First-principles data

DFT-r2SCAN predicts that cubic PbHfO3 (Pm-3m) has a volume of 14.1 Å³/atom. Experimentally, PbHfO3 (Pbam) has a volume of 13.97 Å³/atom (diffraction).
r²SCAN+rVV10 gives CaSb2S4 (Pnma, orthorhombic) a volume of 25.1 Å³/atom.
DFT-r2SCAN gives CdZn5Se3S3 (R3, rhombohedral) (1 + 1 superlattice) a volume of 22.0 Å³/atom.
DFT-r2SCAN predicts that a disordered solid solution of Cu2Hg0.75Mn0.25SiSe4 (Pmn21, orthorhombic) has a volume of 22.3 Å³/atom.
DFT-HSE06 predicts that Sb2GeS (I-42d, tetragonal) has a volume of 28.9 Å³/atom.
HISS gives Ti5WZn2 (I4/mmm) a volume of 16.0 Å³/atom.
DFT-r2SCAN predicts that AlBP2 (P3m1) (+0.5% uniaxial strain along [1-100]) has a volume of 16.0 Å³/atom.
DFT-r2SCAN gives a disordered solid solution of Zr0.75Sn0.25O2 (P21/c, monoclinic) a volume of 11.8 Å³/atom.
DFT-r2SCAN predicts that Na3TlRh2O6 (C2/m, monoclinic) has a volume of 11.7 Å³/atom.
DFT-r2SCAN gives Ca2MnGeO6 (P21/c, monoclinic) a volume of 10.3 Å³/atom.
DFT-r2SCAN predicts that Mg2SbO2(AsO4) (Cmcm, orthorhombic) has a volume of 13.0 Å³/atom.
DFT-r2SCAN predicts that La4PtAu (P21/m, monoclinic) has a volume of 31.6 Å³/atom.
DFT-HSE06 predicts that BaAgCuAs2 (I-4m2, tetragonal) has a volume of 22.0 Å³/atom.
GAM gives D019 Fe3Ga (P63/mmc, hexagonal) (+1.5% biaxial strain in the (0001) plane) a volume of 13.0 Å³/atom. When unstrained Fe3Ga (Pm-3m) is measured, the volume is 12.67 Å³/atom (diffraction).
DFT-PBEsol gives Sc3SiS2 (Immm, orthorhombic) (-0.5% biaxial strain in the (001) plane) a volume of 17.8 Å³/atom.
DFT-r2SCAN gives Li2GeF6 (P321, trigonal) a volume of 10.3 Å³/atom. In experiments on it, the volume is 10.48 Å³/atom (diffraction).
DFT-PBEsol gives β-Bi2Mo2O9 a volume of 14.6 Å³/atom. In the lab, Bi2Mo2O9 (P21/c) shows a volume of 14.81 Å³/atom (diffraction).
DFT-r2SCAN predicts that Sc2ZrZn9 (R-3m, rhombohedral) has a volume of 15.9 Å³/atom.
DFT-r2SCAN predicts that Cd2(AsO4)F (C2/c, monoclinic) has a volume of 14.2 Å³/atom. Experimentally, it has a volume of 14.01 Å³/atom (diffraction).
r²SCAN+U predicts that TlPu2F8 (C2/m, monoclinic) has a volume of 15.8 Å³/atom.
r²SCAN+rVV10 predicts that PbAcO2I (P21/m) has a volume of 26.9 Å³/atom.
DFT-r2SCAN gives BaCu2FeS4 (I-42m) a volume of 21.0 Å³/atom.
r²SCAN+rVV10 gives Ni2VTe3 (P21/m, monoclinic) a volume of 22.0 Å³/atom.
r²SCAN+U gives K2MgNiSi2O7 (P312) a volume of 11.2 Å³/atom.